First-principles data

With PET-OMAD-S (machine-learned potential), we obtain for Pb5SnS2Te4 (Pm) (-1.2% biaxial strain in the (100) plane) a lowest zone-center optical phonon frequency (negative if imaginary) of 27.22 cm-1.
With r²SCAN, we obtain for BaAg$_{2}$Sn$_{2}$ (I4/mmm) a lowest zone-center optical phonon frequency (negative if imaginary) of 15.21 cm-1.
With GGA-PBEsol, we obtain for HfNb$_{5}$Pd$_{2}$ (Immm) (+2% biaxial strain parallel to (100), zero out-of-plane strain) a lowest zone-center optical phonon frequency (negative if imaginary) of 53.68 cm-1.
Calculations on IrCuAl$_{2}$ (Fm$\bar{3}$m) with HSE06 yield a lowest zone-center optical phonon frequency (negative if imaginary) of 118.3 cm-1.
Calculations on Ba$_{2}$CaTcO$_{6}$ (I4/m) with GGA-PBEsol yield a lowest zone-center optical phonon frequency (negative if imaginary) of -59.63 cm-1.
Calculations on delafossite CuAlO2 (R-3m) (+1.6% uniaxial strain along [11-20]) with r2SCAN+D4 yield a lowest zone-center optical phonon frequency (negative if imaginary) of 157.4 cm-1, a direction-averaged optical dielectric constant of 5.234 and an isotropically averaged refractive index n(λ → ∞) of 2.288. Measurements on unstrained CuAlO2 (R-3m) find an electronic permittivity of 3.6 (single crystal, along c, refractive index from interference fringes).
Calculations on Li$_{2}$GeSe$_{3}$ (Imm2) with rev-vdW-DF2 yield a lowest zone-center optical phonon frequency (negative if imaginary) of 44.62 cm-1.
With GGA-PBEsol, we obtain for Ti$_{3}$TaN (Pm$\bar{3}$m) a lowest zone-center optical phonon frequency (negative if imaginary) of 185.6 cm-1.